First-principles data

## tetragonal AlFeTeO<sub>6</sub> (space group P-42<sub>1</sub>m, no. 113)
DFT (r2SCAN) results
bulk modulus: 213 GPa

## orthorhombic benzene (C<sub>6</sub>H<sub>6</sub>), +1.5% isotropic strain within the (010) plane
HSE06+D3(BJ) results
remark: doubtful: the cell isn't fully relaxed
cell volume per atom: 10 A^3/atom
experiment: unstrained C6H6 (Pbca): volume = 10.30 Å³/atom (150 K, diffraction)

## orthorhombic FeNi<sub>5</sub>Pt<sub>6</sub> intermetallic (space group Cmmm, no. 65)
DFT (r2SCAN) results
N(E<sub>F</sub>) including spin-orbit coupling: 0.87 per eV per atom
binding energy per atom relative to free atoms (SOC included): 5.04 eV per atom

## V2InC (space group R-3m)
DFT (r2SCAN) results
vanadium electric field gradient (V<sub>zz</sub>): 0.73 ×10²¹ V/m²
asymmetry parameter η of the V EFG tensor: 0.29
absolute value of eQV_zz/h at the vanadium nucleus: 0.918 MHz
highest nuclear quadrupole resonance frequency of vanadium: 0.195 MHz
indium electric field gradient (V<sub>zz</sub>): -21.9 ×10²¹ V/m²
asymmetry parameter η of the In EFG tensor: 0.09